First-principles data

Compound  Space group  Case  Functional  Remark  Result  measured
NiAg2Al5  R3m  (11-20) surface, 4.3 Å film  DFT-HSE06  doubtful: the cells may differ in a second way, such as a distortion that only some of them made, so their differences needn't come from the stated change  work function 4.42 eV  -
titanium tungsten boride (TiW₃B₄)  Pmm2, No. 25  -  DFT-r2SCAN  -  imaginary part of the dielectric constant due to interband transitions at 3 eV 17; imaginary part of the dielectric constant due to interband transitions at 5 eV 13  -
scandium telluride (Sc₂Te₃)  C2/m, No. 12  gap: own, wavelength: 193, period: 100, width: 30, height: 150  r2SCAN+rVV10, with independent particles  -  refractive index n of the film at 193 nm 1.62; film extinction coefficient at 193 nm 1.43  -
potassium silver selenide (KAg₃Se₂)  C2/m, No. 12  -  DFT-r2SCAN  -  elastic tensor component C11 63.9 GPa; elastic tensor component C12 23.0 GPa; elastic tensor component C13 21.6 GPa; elastic tensor component C22 64.6 GPa; elastic tensor component C23 23.9 GPa; elastic tensor component C33 41.4 GPa  -
calcium silver vanadium oxide (CaAg₂V₄O₁₂)  P4/nbm, No. 125  absolute temperature 300 K  DFT-r2SCAN  -  median free path ℓ of the phonons that carry heat 9.8 nm; median phonon group velocity (heat-carrying modes) 2.1 km s⁻¹; median phonon lifetime (heat-carrying modes) 4.9 ps  -
Mg2Sn3O8  P63mc  at 300 K  DFT-r2SCAN  -  κL,a 14 W m⁻¹ K⁻¹; b-direction phonon thermal conductivity kph 14 W m⁻¹ K⁻¹; lattice thermal conductivity along the c axis 7.2 W m⁻¹ K⁻¹  -
NOS₂Y₃  C2/m, No. 12  europium atom occupying an yttrium lattice site (Eu_Y), Wyckoff position 4i (0.2, 0, 0.67), at the chemical potential limit that most favours the defect  r2SCAN with HSE06 band edges  -  formation energy with the Fermi level at midgap 1.23 eV  -
1T-HfS₂  -  fluorine atom occupying a sulfur lattice site (F_S), defect formation energy minimized over growth conditions  r2SCAN+rVV10 with HSE06 band edges  further charges may be stable  formation energy (charge 0, Fermi level at VBM) 1.10 eV  -
rubidium sodium bromide (Rb₂NaBr₃)  C2/c, No. 15  -  r2SCAN+rVV10 shifted to the HSE06 gap  -  threshold energy for direct absorption of 1 per micrometer 5.35 eV; computed absorption edge offset above Eg 0.07 eV; threshold energy for direct absorption of 10 per micrometer 6.18 eV; direct absorption coefficient at 589 nm 0.00 per μm; ideal solar cell efficiency for a 0.5 μm thick absorber with direct absorption only 0.0 %  -
strontium bismuth oxide (SrBiO₃)  R3̄c, No. 167  -  DFT-r2SCAN  -  imaginary part of the dielectric constant due to interband transitions at 3 eV 2.5; imaginary part of the dielectric constant due to interband transitions at 5 eV 3.8  -
Cd₂Mg₂SeTe₃  R3m, No. 160  -  TASK  -  CBM effective mass 0.20 mₑ  -
zinc-blende MgTe  -  -  GW (G₀W₀@r2SCAN)  -  computed band gap 4.03 eV  band gap 3.5 eV (quoted in the Experimental column of Table 1)
cubic La₂O₃  Ia3̄, No. 206  (111) facet, top layer 3 O, then 3 O and 3 O  DFT-r2SCAN  -  specific surface energy 0.75 J/m^2  -
Cr-Pd-Au compound CrPd₄Au  C2/m, No. 12  -  DFT-r2SCAN  -  bulk modulus B 167 GPa  -
IO₂Ta  Cmcm, No. 63  -  r2SCAN+rVV10  -  minimum Ta–O interatomic distance 1.93 Å; minimum Ta–I interatomic distance 2.95 Å  -
In(SeO3)(OH)  P-1  -  DFT-r2SCAN  -  hydrostatic pressure coefficient of the energy gap 87.6 meV/GPa; computed change in band gap per unit volumetric strain -3.64 eV; computed hydrostatic deformation potential of the lowest direct gap (dE/d ln V) -3.64 eV; modulus of hydrostatic compression 41.5 GPa  -
Cr-Ni-Ga compound CrNi₉Ga₂  P4/mmm, No. 123  -  DFT-r2SCAN  -  V/N 11.0 Å³/atom  -
TiBr4  P21/c  -  DFT-r2SCAN  -  r2SCAN band gap without spin-orbit coupling 2.90 eV  -
O₆PdTeZn  P4₂nm, No. 102  -  r2SCAN+rVV10  -  net magnetic moment μ 0.00 Bohr magnetons per atom  -
magnesium zinc mercury oxide (MgZn₄HgO₆)  C2, No. 5  -  BEEF-vdW  -  formation energy per atom -1.32 eV per atom  -
Bi₂SeTe₂  P2₁/m, No. 11  electron carriers  r2SCAN+SOC  The undoped crystal's own electrons and holes change the coefficient by 10 μV/K or more up to 10¹⁹ per cm³ at 300 K, up to 10²⁰ at 600 K and up to 10²⁰ at 900 K, and the second set's often at heavier doping and lower temperature too. Those values hang on the gap, and on giving electrons and holes the same relaxation time. r2SCAN usually makes a gap too narrow. HSE06 gives these bands a gap of 0.17 eV  Seebeck coefficient at 900 K and a carrier concentration of 1e+18 cm⁻³ -130 μV/K; Seebeck coefficient at 900 K and a carrier concentration of 1e+19 cm⁻³ -134 μV/K; Seebeck coefficient at 900 K and a carrier concentration of 1e+20 cm⁻³ -160 μV/K; Seebeck coefficient at 900 K and a carrier concentration of 1e+21 cm⁻³ -75 μV/K  -
C6H4CuN5  P-1  -  r2SCAN+SOC  The holes are so heavy that they may hop rather than move in bands, which the calculation assumes  S (undoped, highest-σ direction, 900 K) 23 μV/K; intrinsic S at T = 900 K along the principal axis with the second-largest σ -401 μV/K; intrinsic S at T = 900 K along the principal axis with the smallest σ -271 μV/K  -
thallium promethium actinium telluride (Tl₃Pm₂AcTe₆)  C2/m, No. 12  -  r2SCAN+rVV10  -  minimum Pm–Te interatomic distance 3.16 Å; minimum Ac–Te interatomic distance 3.29 Å; minimum Tl–Te interatomic distance 3.39 Å  -
K4NaPu3O8  R-3m  -  DFT-HSE06  -  computed band gap 0.59 eV  -